According to PET-OMAD-S (machine-learned potential), sodium zinc antimonide (P4/nmm) has a cell volume per atom of 23.8 Å³ per atom. Experimentally, it has a volume of 24.61 Å³/atom (diffraction). According to optB88-vdW, B2 cobalt monoaluminide (+2% uniaxial strain along [001]) has a cell volume per atom of 11.5 Å³ per atom. According to PET-OMAD-S (machine-learned potential), L12 ZrIr₃ (Pm3̄m) has a cell volume per atom of 15.2 Å³ per atom. When ZrIr3 (Pm-3m) is measured, the volume is 15.33 Å³/atom (diffraction). According to WC, half-Heusler MgAuSn (F-43m) has a cell volume per atom of 22.3 Å³ per atom. In experiments on it, the volume is 21.95 Å³/atom (diffraction). At the r²SCAN level, BaPtAl₂ (Cmcm) shows a cell volume per atom of 24.5 Å³ per atom. According to r²SCAN, NdV2O6(IO3) (Pbcm) has a cell volume per atom of 14.1 Å³ per atom. In experiments on NdV2O6(IO3) (Pbcm), the volume is 14.00 Å³/atom (100 K, diffraction). At the r²SCAN level, Zn₂Pt₃O₈ (R3̄m) shows a cell volume per atom of 11.5 Å³ per atom. According to r2SCAN+U, Rb3Ni2AuF9 (P4/mmm) has a cell volume per atom of 15.1 Å³ per atom. According to GFN1-xTB (tight binding), graphite (carbon) (P6₃/mmc) has a cell volume per atom of 8.5 Å³ per atom. In experiments on it, the volume is 8.82 Å³/atom (diffraction). According to GGA-PBEsol, B₂NAs (P4̄m2) (+1% biaxial strain in the (100) plane) has a cell volume per atom of 9.6 Å³ per atom. According to r2SCAN+U, Li₉Fe₅O₁₄ (P1̄) has a cell volume per atom of 8.4 Å³ per atom. According to GGA-PBE, NaSmSe₂ (Fd3̄m) has a cell volume per atom of 27.0 Å³ per atom. According to r²SCAN, Os₂PtBe (F4̄3m) has a cell volume per atom of 13.5 Å³ per atom. According to r²SCAN, lanthanum monobismuthide (Fm3̄m) has a cell volume per atom of 37.0 Å³ per atom. According to r2SCAN+rVV10, MgSn2Cl6 (R3) has a cell volume per atom of 26.9 Å³ per atom. According to r2SCAN+U+rVV10, Cs₂Cr₂Cl₅F (Cc) has a cell volume per atom of 26.1 Å³ per atom. According to r2SCAN+rVV10, ZnAu₂BrCl₃ (Ima2) has a cell volume per atom of 25.9 Å³ per atom. At the GGA-PBE level, Ruddlesden-Popper Ba₂ZrS₄ shows a cell volume per atom of 28.1 Å³ per atom. According to r2SCAN+rVV10, Pb₂BiCl (R3̄m) has a cell volume per atom of 32.0 Å³ per atom. At the r²SCAN level, BaAc₂AgO₅ (P4/mbm) shows a cell volume per atom of 17.4 Å³ per atom. At the r²SCAN level, Na₃WN₃ (Aem2) shows a cell volume per atom of 15.4 Å³ per atom. In experiments on Na3WN3 (Cc), the volume is 15.37 Å³/atom (293 K, diffraction). According to GGA-PBE, Cd2BiAsSe6 (P31m) has a cell volume per atom of 27.1 Å³ per atom. At the r2SCAN+U level, MgFe₂TiO₆ (R3) shows a cell volume per atom of 10.2 Å³ per atom. At the r²SCAN level, Be(CN)₂ (P4̄3m) shows a cell volume per atom of 15.2 Å³ per atom.